BaLaI5 (#11); r²SCAN+rVV10; D_calc: 4.90 g cm⁻³; E_hull (compound itself excluded from the hull): 62 meV per atom; atomisation energy per atom: 3.81 eV/atom
NbC2 (#191); r2SCAN; average volume per atom: 9.1 Å³ per atom
AuAg2Sn (#187); MACE-MPA-0 (machine-learned potential) (remark: without LO-TO splitting); maximum zone-center phonon frequency (no LO-TO splitting): 137 cm-1
Cs4KMnS4 (#15); PBE; enthalpy of formation: -1.00 eV/atom
GaBP2 (#156); PBEsol; average volume per atom: 15.6 Å³ per atom
La2MgBe2Si2O10 (#14); r2SCAN; average volume per atom: 11.2 Å³ per atom
FeRh3 (#194); r2SCAN; enthalpy of formation: -0.10 eV/atom
InBN2 (#115); PBEsol; computed E_gap: 0.78 eV
TiSi (Fm-3m); vdW-DF-C09; enthalpy of formation: -0.48 eV/atom [experimental value: TiSi (Pnma): formation enthalpy = -164.6 kJ/mol (298 K)]
PbSnS2, nanosheet; GLLB-SC; hole effective mass mh* harmonically averaged over directions: 0.439 m₀
In6P3As2Sb (#115), under uniaxial strain of -3.6% in the [110] direction; PW91; computed E_gap: 0.00 eV
Sc3CBi (#221); r2SCAN; net magnetization: 0.00 μ_B/atom
HgTaS2 (#194); PBEsol; net magnetization: 0.00 μ_B/atom
NbWSe4 (#8), nanosheet, layer count 1; PBE+D3(BJ); cleavage energy: 0.63 J m⁻²
diamond-cubic Ge, biaxial ε∥ = -0.75%, (001) plane; Tersoff (force field); ΔE vs. the undeformed cell: 1.244 meV per atom; average in-plane stress (tensile positive): -1.185 GPa
NbS2ICl (#8); r²SCAN+rVV10; average volume per atom: 25.7 Å³ per atom
Na3TaNb2O9 (#38); r2SCAN; average volume per atom: 12.4 Å³ per atom
Li2Mn2OS2 (#139); r²SCAN+rVV10; enthalpy of formation: -1.45 eV/atom
LiBa2Bi2Sb (#107); r²SCAN+rVV10, for the best-conducting or the mean polarisation; lowest plasmon energy (best-conducting or mean polarization): 11.05 eV
vacancy-ordered double perovskite Cs2PtCl6 (#225); the Bethe-Salpeter equation (on r²SCAN's bands); BSE binding energy of the lowest singlet exciton: 1.961 eV; first bright exciton energy above S1: 1572 meV; total oscillator strength of the lowest bright exciton: 1.01 per nm³; ΔEST: 341.3 meV
CsCl-type CoAl, biaxial ε∥ = +1.6%, (001) plane; PBEsol; phonon-limited in-plane resistivity ρab at room temperature: 4.266 μΩ·cm; phonon-limited resistivity along the c axis at room temperature: 4.505 μΩ·cm; electron-phonon mass enhancement parameter λ: 0.071; electron mean free path at room temperature: 57.01 nm [experimental value: unstrained CoAl (Pm-3m): resistivity = 14 μΩ cm (295 K)]
Ba2CePaO6 (#12); HSE06; computed direct band gap: 2.94 eV
GePoO4 (#88); r2SCAN; electronic part of the relative permittivity (εel): 5.62; lowest optical phonon frequency: 86 cm-1; highest zone-centre vibrational frequency including the LO shift: 788 cm-1
Ba2RhGe (#129); r2SCAN; enthalpy of formation: -0.57 eV/atom